First-principles data

* BBiF$_{6}$ in #1: r2SCAN+rVV10 (remark: without LO-TO splitting) highest phonon wavenumber at q = 0 (without LO–TO splitting) 1111 cm-1
* ilmenite magnesium metastannate: PET-OMAD-S (machine-learned potential) elastic constant C$_{44}$ 70.87 GPa, Voigt-Reuss-Hill Poisson ratio ν$_{VRH}$ 0.281, polycrystalline longitudinal elastic wave velocity v$_{l}$ 6.686 km/s, polycrystalline transverse sound velocity 3.691 km/s, elastic-constant Debye temperature T$_{D}$ 545.0 K
* AlPS$_{4}$ (aluminium thiophosphate) in #16: DFT-LDA absorption length at 30.4 nm (TDDFT) 382.2 nm, absorption length at 58.4 nm (TDDFT) 20.8 nm, TD-DFT reflectivity R at λ = 30.4 nm 0.19 %, TD-DFT reflectivity R at λ = 58.4 nm 7.4 %, α⁻¹(30.4 nm)/α⁻¹(58.4 nm) 18.3
* Cd$_{3}$O$_{4}$Zn in #215, copper replacing zinc, 1/4 substitution: HSE calculated largest eigenvalue gap in the neighborhood of the Fermi level 0.865 eV, calculated energy gap between occupied and unoccupied states 0.000 eV, total spin moment m$_{s}$ of the cell 1 μB, maximum site-projected spin moment 0.640 μB [expt.: undoped Cd3O4Zn (alloy, Fm-3m): optical gap 2.8 eV]
* AlBN2 in R3m, +1.6% biaxial strain in the (0001) plane, other dimensions held: GGA-PBEsol average nearest-neighbor distance 1.655 Å, shortest B–X distance (X in the first shell) 1.521 Å, distance from boron to the furthest atom in its first coordination sphere 1.521 Å
* LiMn$_{2}$Na$_{3}$O$_{6}$ in #12: r2SCAN+U V/N 10 Å³/atom
* Cl$_{4}$NaOTa in #5: r2SCAN, of the electrons alone, at long wavelengths Δn 0.133, refraction index 1.890
* LiGaH$_{4}$ (lithium tetrahydrogallate) in #63: G0W0 with spin-orbit coupling calculated band gap E$_{g}$ 6.9 eV